{"formula": "ordered In0.25Ga0.75Sb0.75As0.25", "sg": "Pmm2", "xc": "PBEsol", "softest optical mode frequency at q = 0 (negative if unstable) [cm-1]": 37.93}
{"formula": "TiMoZn4", "sg": "F-43m", "xc": "SevenNet-0 (machine-learned potential)", "softest optical mode frequency at q = 0 (negative if unstable) [cm-1]": 54.98}
{"formula": "InTe", "sg": "C2/m", "case": "on the lattice of InSe", "xc": "r²SCAN+D3(BJ)", "softest optical mode frequency at q = 0 (negative if unstable) [cm-1]": 20.48}
{"formula": "Mn2CoZn", "sg": "P4mm", "case": "ε_biax = +1.5% in the (100) plane, all other strains zero", "xc": "PET-OMat-S (machine-learned potential)", "softest optical mode frequency at q = 0 (negative if unstable) [cm-1]": 123.7}
{"formula": "Ta2TiN3", "sg": "P-62c", "xc": "PET-OMat-S (machine-learned potential)", "softest optical mode frequency at q = 0 (negative if unstable) [cm-1]": 156.3}
{"formula": "CdHgZnS3", "sg": "P3m1", "xc": "PET-MAD-S 1.6 (machine-learned potential)", "softest optical mode frequency at q = 0 (negative if unstable) [cm-1]": 26.01, "κ_l,avg (300 K) [W m⁻¹ K⁻¹]": 1.331, "phonon thermal conductivity κ_ph in the plane normal to c at room temperature [W m⁻¹ K⁻¹]": 1.649, "lattice thermal conductivity in the c direction at room temperature [W m⁻¹ K⁻¹]": 0.695, "mean κ_lat of the monoisotopic crystal at room temperature [W m⁻¹ K⁻¹]": 1.348}
{"formula": "Al2HfO5", "sg": "C2/c", "xc": "PBEsol", "softest optical mode frequency at q = 0 (negative if unstable) [cm-1]": 97.82, "direction-averaged optical dielectric constant": 3.897, "directionally averaged long-wavelength refractive index": 1.974}
{"formula": "Hg5ZnS2Te4", "sg": "P3m1", "xc": "Stillinger-Weber (force field)", "softest optical mode frequency at q = 0 (negative if unstable) [cm-1]": 20.99}
{"formula": "TiVCo2Sb2", "sg": "P-4m2", "xc": "r2SCAN", "softest optical mode frequency at q = 0 (negative if unstable) [cm-1]": 94.01}
{"formula": "RuSn2", "sg": "I4/mcm", "xc": "r2SCAN", "softest optical mode frequency at q = 0 (negative if unstable) [cm-1]": 80.72}
{"formula": "ordered In0.25Al0.25Ga0.5Te0.25Se0.75", "sg": "Cm", "case": "ε_biax = +1.6% in the (100) plane, all other strains zero", "xc": "rVV10", "softest optical mode frequency at q = 0 (negative if unstable) [cm-1]": 44.44}
{"formula": "potassium azide (KN3)", "sg": "R-3m", "xc": "PBEsol", "softest optical mode frequency at q = 0 (negative if unstable) [cm-1]": 127.4, "direction-averaged optical dielectric constant": 2.239, "directionally averaged long-wavelength refractive index": 1.496, "birefringence n_∥ − n_⊥ relative to the optic axis": 0.386, "experimental value": "KN3 (I4/mcm): electronic permittivity 2.3, size of the birefringence 0.14 (at 589 nm, approximate value)"}
{"formula": "hafnium(IV) silicate (HfSiO4)", "sg": "I41/amd", "case": "under +3% shear between [110] and [001]", "xc": "r2SCAN", "softest optical mode frequency at q = 0 (negative if unstable) [cm-1]": 145.4, "κ_l,avg (300 K) [W m⁻¹ K⁻¹]": 18.74, "phonon thermal conductivity κ_ph in the plane normal to c at room temperature [W m⁻¹ K⁻¹]": 18.15, "lattice thermal conductivity in the c direction at room temperature [W m⁻¹ K⁻¹]": 19.93, "mean κ_lat of the monoisotopic crystal at room temperature [W m⁻¹ K⁻¹]": 18.86, "experimental value": "unstrained HfSiO4 (I41/amd): thermal conductivity 11 W/(m K) (polycrystal, 295 K), thermal conductivity 13.3 W/(m K) (polycrystal, 97.6% dense, 303 K, laser flash and hot disk)"}
{"formula": "Ir5ZnAl4", "sg": "P4/mmm", "xc": "PBEsol", "softest optical mode frequency at q = 0 (negative if unstable) [cm-1]": 64.73, "phonon-limited basal-plane resistivity at room temperature [μΩ cm]": 2.629, "300 K lattice-scattering resistivity along c [μΩ cm]": 3.120, "e-ph coupling constant": 0.061, "average distance an electron travels between collisions at room temperature [nm]": 84.41}
{"formula": "Sc2P", "sg": "P4/nmm", "xc": "HSE06", "softest optical mode frequency at q = 0 (negative if unstable) [cm-1]": 166.8}
{"formula": "Al4N3P", "sg": "Pm", "case": "ε_biax = +3% in the (001) plane, all other strains zero", "xc": "HISS", "softest optical mode frequency at q = 0 (negative if unstable) [cm-1]": 182.8}
{"formula": "GaAl3N3As", "sg": "Pm", "case": "uniaxial strain ∥ [100]: +1.6%, transverse dimensions constant", "xc": "r2SCAN", "softest optical mode frequency at q = 0 (negative if unstable) [cm-1]": 98.20}
{"formula": "Li5Se", "sg": "P-62m", "xc": "PBEsol", "softest optical mode frequency at q = 0 (negative if unstable) [cm-1]": 49.48}
{"formula": "Mn2Ag5Ga", "sg": "Pbam", "xc": "PBEsol", "remark": "not the ground state", "softest optical mode frequency at q = 0 (negative if unstable) [cm-1]": 28.42}
{"formula": "K2BeGeTe4", "sg": "I-4", "case": "+3% biaxial strain in the (001) plane, other dimensions held", "xc": "r2SCAN", "softest optical mode frequency at q = 0 (negative if unstable) [cm-1]": 30.12, "direction-averaged optical dielectric constant": 6.755, "directionally averaged long-wavelength refractive index": 2.599}
{"formula": "PbCa2NP", "sg": "P4/mmm", "xc": "SevenNet-l3i5 (machine-learned potential)", "softest optical mode frequency at q = 0 (negative if unstable) [cm-1]": -136.4}
{"formula": "MgAuF4", "sg": "P21/c", "xc": "LDA", "softest optical mode frequency at q = 0 (negative if unstable) [cm-1]": -27.58}
{"formula": "Ta4WV", "sg": "P4/mmm", "xc": "PET-MAD-S 1.6 (machine-learned potential)", "softest optical mode frequency at q = 0 (negative if unstable) [cm-1]": 64.79}
{"formula": "ordered Hf0.75Ti0.25P", "sg": "P3m1", "case": "external pressure of 5 GPa", "xc": "PBEsol", "softest optical mode frequency at q = 0 (negative if unstable) [cm-1]": 95.09}
{"formula": "ordered K0.5Na0.5CdBi", "sg": "P4mm", "xc": "PET-MAD-S 1.6 (machine-learned potential)", "softest optical mode frequency at q = 0 (negative if unstable) [cm-1]": 30.75}
{"formula": "iron disilicide (FeSi2)", "sg": "Fm-3m", "case": "ε_biax = +3.6% in the (001) plane, all other strains zero", "xc": "PET-OMat-S (machine-learned potential)", "softest optical mode frequency at q = 0 (negative if unstable) [cm-1]": 248.5}
{"formula": "MgAg2Al2", "sg": "C2/m", "case": "external pressure of 3 GPa", "xc": "PBEsol", "softest optical mode frequency at q = 0 (negative if unstable) [cm-1]": 69.61}
{"formula": "ordered K0.5Rb1.5PtH2", "sg": "P-4m2", "case": "-1.6% uniaxial strain parallel to [100]", "xc": "r2SCAN", "softest optical mode frequency at q = 0 (negative if unstable) [cm-1]": 34.56, "direction-averaged optical dielectric constant": 3.227, "directionally averaged long-wavelength refractive index": 1.796}
{"formula": "BaHfAs2", "sg": "P63/mmc", "xc": "PBEsol", "softest optical mode frequency at q = 0 (negative if unstable) [cm-1]": 49.89}
{"formula": "Al3PAs2", "sg": "P-3m1", "xc": "GFN1-xTB (tight binding)", "softest optical mode frequency at q = 0 (negative if unstable) [cm-1]": 100.9}
{"formula": "ordered Hg0.75Zn0.25S0.25Te0.75", "sg": "R3m", "case": "+2.4% isotropic strain within the (11-20) plane", "xc": "Stillinger-Weber (force field)", "softest optical mode frequency at q = 0 (negative if unstable) [cm-1]": 54.68}
{"formula": "ordered In0.25Ga0.25Al0.5N", "sg": "I-42m", "case": "ε_biax = +2.4% in the (001) plane, all other strains zero", "xc": "PET-OMat-S (machine-learned potential)", "softest optical mode frequency at q = 0 (negative if unstable) [cm-1]": 164.3}